In experiments on NaCl (Fm-3m), the refractive index is 1.5434 (at 600 nm). When sodium chloride is calculated with LDA (remark: of the electrons alone, at long wavelengths), the refractive index (RI) is 1.63 and the birefringence Δn is 0.000.
Measurements on RbCl (Fm-3m) find a refractive index of 1.479 (at 2000 nm). When rock-salt rubidium chloride (Fm-3m) is calculated with HSE06 (remark: of the electrons alone, at long wavelengths), the refractive index (RI) is 1.48 and the birefringence Δn is 0.000.